Computed values

| Compound | Space group | Case | Method | Remark | Result | experiment |
|---|---|---|---|---|---|---|
| Sr2CaMoO6 | C2/m | - | DFT-r2SCAN | - | computed minimum vertical gap between the valence and conduction bands 2.72 eV | Sr2CaMoO6 (P21/c): optical gap = 2.7 eV (at room temperature, from the onset of optical absorption) |
| AlxGa1−xP (x = 0.892) | F-43m | configurationally random alloy | DFT-HSE06 | - | computed band-gap energy 2.3 eV | - |
| K2BiPaO6 | P23 | neutral O vacancy | DFT-r2SCAN | - | vacancy-induced change in total magnetic moment 0.00 μ_B | - |
| Ca2ZnP2 | Cmc21 | calculated at 300 K | DFT-r2SCAN | - | lattice thermal conductivity 2.9 W/(m K); isotopically pure κph 3.0 W/(m K); κph with boundary scattering for 100 nm grains 2.1 W/(m K); lattice contribution to the thermal diffusivity 1.7 mm²/s; volumetric heat capacity at constant volume 1.74 MJ/(m³ K); anharmonic linewidth/frequency (heat-capacity-weighted, %) 2.0 | - |
| CsK3Pb4O6 | R3 | - | MACE-MPA-0 (machine-learned potential) | - | isotropic aggregate VS 1.375 km s⁻¹; θD^el 155.5 K | - |
| martensitic NbCo2Sn | - | neutral Vac_Sn (14-fold site), 32-atom supercell | PBEsol+DMFT | - | largest long-lived d-shell local moment in the paramagnetic state 0.568 μ_B; largest instantaneous d-shell magnetic moment 1.728 μ_B | - |
| theta-aluminum(III) oxide | - | (Hf_Al + Hf_Al) complex | DFT-r2SCAN | the host may rearrange around Hf_Al–Hf_Al(-1) | (0/-1) CTL above the VBM 5.01 eV | - |
| Mn2O(AsO4) | Pnnm | (1 1 0) facet, on: cation | r²SCAN+U | - | adsorption energy of CO at a cation site -0.34 eV; adsorption energy of H2O at a cation site -0.89 eV; relative energy of adsorption ΔEad(CO) − ΔEad(H2O) at a surface metal or metalloid ion 0.55 eV | - |
| Rb4KTlCd2Ga2Se8 | P21 | - | DFT-HSE06 | - | volume 33 Å³ per atom | - |
| AgCuZnSnSe4 | I-4 | Al_Zn, at the chemical potential limit most favorable to the defect | r²SCAN+rVV10 with HSE06 band edges | - | formation energy ΔEf with the Fermi level at the center of the bandgap 0.25 eV | - |
| CoMnO3 | R-3 | (10-14) surface, ending in O over 2 O, from the bulk band edges | r²SCAN+U | - | surface ionization energy 6.8 eV | - |
| Ag4SiSe4 | Cm | - | DFT-r2SCAN | - | elastic modulus c11 64.8 GPa; elastic modulus c12 38.3 GPa; elastic modulus c13 35.0 GPa; elastic modulus c22 64.9 GPa; elastic modulus c23 35.0 GPa; elastic modulus c33 55.5 GPa | - |
| MnRhTaO6 | P42nm | - | r²SCAN+U | - | convex hull distance ΔE_hull 22 meV per atom; volumetric mass density 7.62 g/cm^3; formation energy with SOC -2.139 eV/atom | - |
| MgZnSeS | R3m | Zn vacancy | r²SCAN with HSE06 band edges | further charges may be stable | emission linewidth at 300 K for electron capture by the -1 charge state 0.37 eV | - |
| LaY3Cu4 | P4/mmm | - | DFT-r2SCAN | - | elastic modulus c11 114 GPa; elastic modulus c12 47.7 GPa; elastic modulus c13 46.9 GPa; elastic modulus c33 115 GPa; elastic modulus c44 29.6 GPa; elastic modulus c66 32.6 GPa | - |
| Sr2Ir4InSb3 | P-4m2 | - | DFT-r2SCAN | - | volume 22 Å³ per atom | - |